Computed values

r²SCAN predicts that Pt3Al (I4/mcm) has an unscreened plasma energy of the conduction electrons of 4.39 eV, a lowest principal unscreened plasma frequency of 3.97 eV, a first (lowest) plasmon energy of 17.85 eV, a solar absorptance αs (opaque) of 40 %, a luminous transmittance T_lum for a 10 nm thin film of 13 % and a hyperbolic bandwidth of 0.00 eV.

r²SCAN gives Gd4CrOS6 (Cc) a Curie–Weiss θ of -26 K.

CHGNet 0.3.0 (machine-learned potential) gives ReCrO6 (P4/mmm) a volume of 13.2 Å³/atom.

r²SCAN gives Ga8RuY2 (P4/mmm) an electron occupation of the 4p subshell per gallium atom of 1.9 and an EF-referenced center of mass of the occupied Ga 4p partial DOS of -3.35 eV.

r²SCAN predicts that Ga5Pt3La (Pnma) has an average volume of lanthanum atoms by Bader partitioning of 21.3 Å3, an average volume of platinum atoms by Bader partitioning of 23.2 Å3 and an average volume of gallium atoms by Bader partitioning of 13.8 Å3.

As measured, RbTbSe2 (R-3m) has a = 4.22, c = 23.631 Å (153 K, X-ray diffraction). r²SCAN predicts that RbTbSe2 (R-3m) has a lattice constant a of 4.234 angstrom and a c-axis lattice parameter of 23.852 angstrom.

r²SCAN predicts that CuLiF2 (R-3m) has an average volume of lithium atoms by Bader partitioning of 2.7 Å3, an average volume of copper atoms by Bader partitioning of 13.8 Å3 and an average volume of fluorine atoms by Bader partitioning of 12.4 Å3.

HSE06+D3 predicts that ZnBePo2 (I-42d) has a volume of 26.7 Å³/atom.

r²SCAN predicts that Tl2Au4S3 (Pmmn) has a C44 of 13.4 GPa, a C55 of 7.3 GPa and a C66 of 7.4 GPa.

r2SCAN+rVV10 predicts that NiBaSi2 (R3m) has a DOS within ~0.2 eV of EF of 0.381 states/eV per atom and a mean magnitude of the group velocity on the Fermi surface of 4.357 10⁵ m/s.

r2SCAN+U, at 300 K with vibrations predicts that Mn2TiO6 (P-31m) has an atomic volume at 300 K with phonon contributions (r2SCAN+U) of 9.61 Å³/atom.

HSE06 with spin–orbit coupling predicts that tantalum diarsenide (C2/m) has a 300 K conductivity-to-relaxation-time ratio (undoped) of 7.6 ×10¹⁸ per Ω m s, a 600 K conductivity-to-relaxation-time ratio (undoped) of 14 ×10¹⁸ per Ω m s and a 900 K conductivity-to-relaxation-time ratio (undoped) of 22 ×10¹⁸ per Ω m s.

r2SCAN+rVV10 gives GaInCs2Te4 (C2/c) a modulus of rigidity (G) of 7 GPa and an elastic modulus of 20 GPa.

r2SCAN with HSE06's shift predicts that glassy Ge39Te7Se54 (remark: a learned potential made the glass; this method failed a lab check: Tauc gap, between like materials) has a calculated Tauc band gap of 1.174 eV.

r2SCAN+rVV10 predicts that Pd2Te3 (R-3c) has a product of resistivity and electron mean free path along the least favourable axis of 19.5 ×10⁻¹⁶ Ω m².

r²SCAN predicts that ZrSnSe2S2 (P-4) (+1.6% biaxial strain in the (110) plane) (remark: doubtful) has a mh* (harmonic average over directions) of 2.190 m0.